First-principles data

r²SCAN run on silver(I) iodide (AgI) (Fm-3m) finished: density = 6.78 g/cm³, energy above competing phases = 40 meV/atom, cohesive energy = 2.33 eV/atom; vs experiment: AgI (phase not stated): cohesive energy 2.3 eV per atom; AgI (β): density 5.67 g/cm³ (β form or βγ mixture at ordinary temperature)
r²SCAN run on NbRh₃B (Pm-3m) finished: Poisson's ratio (Hill average) = 0.396, longitudinal speed of sound in a polycrystal = 5.687 km/s, transverse speed of sound in a polycrystal = 2.360 km/s, elastic Debye temperature = 333.6 K
HSE06 run on Sr₂MnO₃Br (P4/nmm) finished: sizes of the largest moments within atomic spheres (Mn) = 3.27 μB, sizes of the largest moments within atomic spheres (O) = 0.15 μB
r²SCAN run on AuCu₃ contact on BP(110) finished: interface energy = 1.84 J/m²
an estimate of Ce³⁺'s light (r²SCAN+U ΔSCF and a learned potential's force constants, scaled to measurement) run on Rb₂GdLuO₄ (P2/m) finished: estimated energy of Ce³⁺'s 5d-4f emission = 1.91 eV
r²SCAN+SOC run on HfMo₂N₂ (Immm) finished: density of states within about 0.2 eV of the Fermi level = 0.427 states/eV per atom
r²SCAN+rVV10 run on WS8Cl6 (P-1) finished: field gradient Vzz (W) = -3.15 ×10²¹ V/m², field gradient's asymmetry (W) = 0.25
r²SCAN run on PaRuIn (C2/m) finished: states at the Fermi level = 0.60 per eV per atom
r²SCAN+rVV10 shifted to the HSE06 gap run on Sr₂BiGaS₅ (Cmc2₁) finished: refractive index at 589 nm (along a) = 2.76, refractive index at 589 nm (along b) = 2.68, refractive index at 589 nm (along c) = 2.69
r²SCAN+rVV10 run on NaCa2SbCl8 (P2/m) finished: energy above hull = 42 meV/atom, cohesive energy = 3.66 eV/atom, density = 2.60 g/cm³, formation energy with spin-orbit coupling = -2.083 eV/atom
PBEsol run on ordered Al₁.₅In₀.₅S₃ (R3) (remark: without LO-TO splitting) finished: highest zone-center phonon = 389 cm⁻¹
r²SCAN+rVV10 run on InSb2Se4Br (C2/m) finished: electron mass (along b) = 0.17 m_e, electron mass (at 17° from a) = 0.42 m_e, electron mass (at 17° from the normal to the ab plane) = 0.74 m_e
r²SCAN+D3(BJ) run on Sr₃Ga₂As₄ (C2/c), V(As)[0] (site 2 of 2), 36 atoms per supercell finished: net spin moment of the cell = 1 μB, largest spin moment on one atom = 0.124 μB
r²SCAN run on PbFCl-type lanthanum fluoride sulfide, V(S)[0], at the S-rich extreme finished: unrelaxed formation energy = 4.63 eV
r²SCAN shifted to the HSE06 gap run on Mg₂ScNbO₆ (R3) finished: refractive index at long wavelengths = 2.00, electronic permittivity = 3.99, refractive index at 589 nm = 2.04, birefringence at long wavelengths = 0.056, birefringence at 589 nm = 0.060, Abbe number = 34
r²SCAN+rVV10 run on C8H12ClN3O3S (P21) finished: electron effective mass = 8.70 electron masses
r²SCAN run on Hf₂Ni₂Ir₄B (I4/mmm) finished: electrons per atom (filled shells, B 2p) = 2.7, band centre from the Fermi level (filled shells, B 2p) = -5.59 eV
r²SCAN run on ZrRhAs (F-43m) finished: electrons per atom (filled shells, Zr 4d) = 2.9, band centre from the valence band top (filled shells, Zr 4d) = -2.32 eV, electrons per atom (filled shells, Rh 4d) = 8.3, band centre from the valence band top (filled shells, Rh 4d) = -2.80 eV, electrons per atom (filled shells, As 4s) = 1.6, band centre from the valence band top (filled shells, As 4s) = -11.39 eV
r²SCAN run on copper diphosphide (CuP₂) (C2/c) finished: plasma frequency = 4.48 eV, rms Fermi velocity = 5.87 ×10⁵ m/s, resistivity times mean free path = 15.3 ×10⁻¹⁶ Ω m², lowest plasma frequency = 2.91 eV, highest plasma frequency = 5.54 eV, resistivity times mean free path along best axis = 10.3 ×10⁻¹⁶ Ω m²
a hydrogen-like model (on r²SCAN's band mass) run on GaAlSbAs (R3m), Fᵢ (remark: a hydrogen-like estimate) finished: defect's acceptor level, above the valence-band top = 0.05 eV, defect's deepest level, from the nearer band edge = 0.05 eV
HSE06 run on 3C-SiC (F-43m), interstitial Cu finished: transition level below conduction band (+1/0) = 0.04 eV
r²SCAN run on Zr3NbAl12 (P4mm) finished: unscreened plasma energy of free electrons = 3.84 eV, least unscreened plasma energy over polarisations = 2.75 eV, lowest plasmon = 16.67 eV, sunlight absorbed by an opaque piece = 44 %, daylight through a 10 nm film = 18 %, width of hyperbolic range = 0.00 eV
r²SCAN run on calcium copper oxychloride (Ca₂CuO₂Cl₂) (I4/mmm) finished: volume = 16.1 Å³ per atom; vs experiment: volume 15.99 Å³/atom (diffraction)
r²SCAN run on Ta₄CN (C2/m) finished: rms displacement along one axis at 0 K (Ta) = 0.026 Å, rms displacement along one axis at 0 K (C) = 0.048 Å, rms displacement along one axis at 0 K (N) = 0.049 Å